DFT results

Task: estimate the r2SCAN result for trigonal Mg₄La₂Ca₃ [#164].
Answer: compression modulus 28 GPa

Task: estimate the PET-OMat-S (machine-learned potential) result for tetragonal Zn₃MnTe₄ [#111].
Answer: volume 30.0 Å³/atom

Task: estimate the r2SCAN result for tetragonal SnTaLa [#129].
Answer: formation energy -0.39 eV per atom

Task: estimate the PET-OMAD-S+D3(BJ) (machine-learned potential) result for rhombohedral Bi₂Se₃ (-4.5% uniaxial strain along [0001]).
Answer: volume 26.3 Å³/atom
Measurements on unstrained Bi2Se3 (R-3m) find a volume of 28.38 Å³/atom (diffraction).

Q: What does PBEsol+DMFT give for hexagonal CoTi₃Zr₃Se₂ [#189]?
A: The largest long-lived d-shell local moment in the paramagnetic state is 0.153 μB, the maximum equal-time d-shell moment is 1.625 μB and the mass enhancement factor is 1.151.

Task: estimate the r2SCAN result for monoclinic MnLaOSe₂ [#12].
Answer: 2p orbital population per O atom (occupied states) 4.8, barycentre of the filled part of the O 2p band referenced to the Fermi energy -4.39 eV, 4p orbital population per Se atom (occupied states) 4.6 and barycentre of the filled part of the Se 4p band referenced to the Fermi energy -2.99 eV

Q: What does r2SCAN give for tetragonal Ir₈Mn [#139]?
A: The relative change in magnetic moment per unit volumetric strain, (dM/M)/(dV/V) is 1.85 and the modulus of hydrostatic compression is 328 GPa.

Q: What does r2SCAN give for tetragonal Co₂Ca₄BaN₄ [#130]?
A: The magnetic moment per atom is 0.00 μB/atom.

Task: estimate the r²SCAN+rVV10 result for trigonal InCdRbBr₆ [#149].
Answer: energy separation ΔE to the next valence band 0.00 eV

Task: estimate the r2SCAN result for orthorhombic SnSr₂ [#62] (at 600 K).
Answer: third-order force as a percentage of the second-order force for classical thermal displacements 27, 4ph percentage of the scattering rate of heat-carrying modes 15 and wave-like tunneling share of κ_L in percent 27

Task: estimate the rev-vdW-DF2 result for triclinic CrOBrCl₃ [#1].
Answer: volume 21.2 Å³/atom

Task: estimate the PBEsol result for cubic RuHfK₂O₆ [#225] (remark: doubtful).
Answer: compression modulus 175 GPa

Q: What does r2SCAN give for orthorhombic NiY₂B₁₀ [#55]?
A: The closest B–B contact distance is 1.65 Å, the distance between the nearest nickel and boron atoms is 2.06 Å and the distance between the nearest yttrium and boron atoms is 2.82 Å.

Task: estimate the r2SCAN result for tetragonal MnSr₂S₂F₂ [#115].
Answer: m*_DOS (electrons) 1.4 mₑ, effective density of states in the conduction band at room temperature 4.2e+19 cm^-3, energy separation to the next conduction band of the same spin 0.13 eV, effective mass of holes 3.8 mₑ, m_dh* 6.7 mₑ and 300 K effective density of valence-band states N_V 4.4e+20 cm^-3

Q: What does r2SCAN give for Zr5RuRh4 [P4/mmm]?
A: The ⟨q_Bader⟩(Zr) is 1.57 e, the ⟨q_Bader⟩(Ru) is -1.57 e and the ⟨q_Bader⟩(Rh) is -1.57 e.

Q: What does r2SCAN give for Pr3Rh4Sn13 [Pm-3n]?
A: The DOS at the Fermi level is 0.31 per eV per atom.

Q: What does r²SCAN+rVV10 give for monoclinic Sr₃Cs₂Cl₈ [#12]?
A: The E_hull is 80 meV atom⁻¹, the E_coh is 4.07 eV per atom and the ρ is 2.67 g cm⁻³.

Task: estimate the r2SCAN result for AuGaAl [F-43m].
Answer: compression modulus 110 GPa

Q: What does r2SCAN give for the (101) facet of tetragonal Al₂InCa₅ [#140] (top layer a half layer of Ca, then Ca and Al)?
A: The direction-averaged surface stress (tensile positive) is 0.4 N/m.

Task: estimate the PET-OMat-S (machine-learned potential) result for trigonal CoFe₂ [#164] (+1.5% biaxial strain in the (0001) plane).
Answer: lowest zone-center optical phonon frequency (negative if imaginary) 182.1 1/cm

Task: estimate the r²SCAN+rVV10 with HSE06 band edges result for the cubic SrS(100)/tetragonal Ba₂ZrO₄(001) heterojunction.
Answer: valence-band edge of SrS above that of Ba₂ZrO₄ 1.38 eV and conduction-band edge of SrS above that of Ba₂ZrO₄ 0.191 eV

Q: What does r²SCAN+rVV10 with HSE06 band edges give for R-3m PtCoO2(0001) on R-3c Al2O3(01-12), fit 3 (remark: this method failed a lab check: a barrier's change between two metals on one substrate)?
A: The barrier height Φ_Bn is 4.63 eV and the barrier height Φ_Bp is 3.56 eV.

Task: estimate the AM05 result for cubic IrCrVSi [#216].
Answer: formation energy -0.51 eV per atom

Task: estimate the r²SCAN+rVV10 result for rhombohedral Y₈Ge₃AsTe₃ [#166].
Answer: N_5p(E_F) of Te in states/(eV·Te atom) 0.052

Q: What does revTPSS give for cubic FeRuTiGe [#216] (+3% uniaxial strain along [001], other dimensions held) (remark: doubtful: the gap is so narrow that the bands may be crossed or inverted)?
A: The calculated direct gap E_g,dir is 0.177 eV.

Task: estimate the r2SCAN result for the (01-2) surface of CuAl3SiAs4Te [P1].
Answer: surface formation energy 0.69 J m-2

Task: estimate the r2SCAN result for rhombohedral WTa₂Ba₄O₁₂ [#160].
Answer: average frequency weighted by the Ba partial VDOS 107 1/cm, average frequency weighted by the Ta partial VDOS 181 1/cm, average frequency weighted by the W partial VDOS 188 1/cm and average frequency weighted by the O partial VDOS 414 1/cm

Task: estimate the r²SCAN+rVV10 with HSE06 band edges result for Mg on Ac's site in Cs2Ac2ZrSe6 [C2/m] (in the growth that favours it most).
Answer: formation energy in the +3 charge state with the Fermi level at the valence band maximum -0.22 eV, formation energy in the +2 charge state with the Fermi level at the valence band maximum 0.18 eV, formation energy in the +1 charge state with the Fermi level at the valence band maximum 0.38 eV, formation energy in the 0 charge state with the Fermi level at the valence band maximum 0.96 eV and formation energy in the -1 charge state with the Fermi level at the valence band maximum 2.02 eV

Task: estimate the r²SCAN+rVV10 with HSE06 band edges result for the orthorhombic FeP₂(101)/tetragonal BaMoO₄(001) heterojunction.
Answer: valence-band edge of FeP₂ above that of BaMoO₄ 3.14 eV and conduction-band edge of FeP₂ above that of BaMoO₄ -0.77 eV

Task: estimate the r²SCAN+D4+SOC result for HgSiF6 [R-3].
Answer: volume 12.2 Å³/atom

Task: estimate the r²SCAN+U result for cubic VMg₃K₄F₁₂ [#229].
Answer: m*_DOS (electrons) 0.33 mₑ, effective density of states in the conduction band at room temperature 4.8e+18 cm^-3, energy separation to the next conduction band of the same spin 0.91 eV, ΔE from CBM to opposite-spin CBM 0.14 eV, m_dh* 47 mₑ and 300 K effective density of valence-band states N_V 8e+21 cm^-3

Q: What does r²SCAN + SOC give for conduction-band electrons in cubic RhTiAs [#216] (remark: The undoped crystal's own electrons and holes change the coefficient by 10 μV/K or more up to 10¹⁸ per cm³ at 900 K, and the second set's often at heavier doping and lower temperature too. Those values hang on the gap, and on giving electrons and holes the same relaxation time. r2SCAN usually makes a gap too narrow. HSE06 gives these bands a gap of 1.59 eV)?
A: The highest power factor normalised by the relaxation time at room temperature is 13 ×10¹⁰ W/(m K² s), the highest power factor normalised by the relaxation time at 600 K is 46 ×10¹⁰ W/(m K² s) and the highest power factor normalised by the relaxation time at 900 K is 78 ×10¹⁰ W/(m K² s).